Measured properties

AlAs (zincblende (B3), F-43m, 8 atoms per cell) by measurement -> conventional cell volume 179 Å³
C5H6O3N3Cl (P21/c, Z = 4, 299 K, diffraction) by measurement -> conventional cell volume 781 Å³
Zn3C6O8N8H10 (P21/c, 70 atoms per cell, 120 K, diffraction) by measurement -> conventional cell volume 718 Å³
KAu2 (P63/mmc, 12 atoms per cell, diffraction) by measurement -> conventional cell volume 268 Å³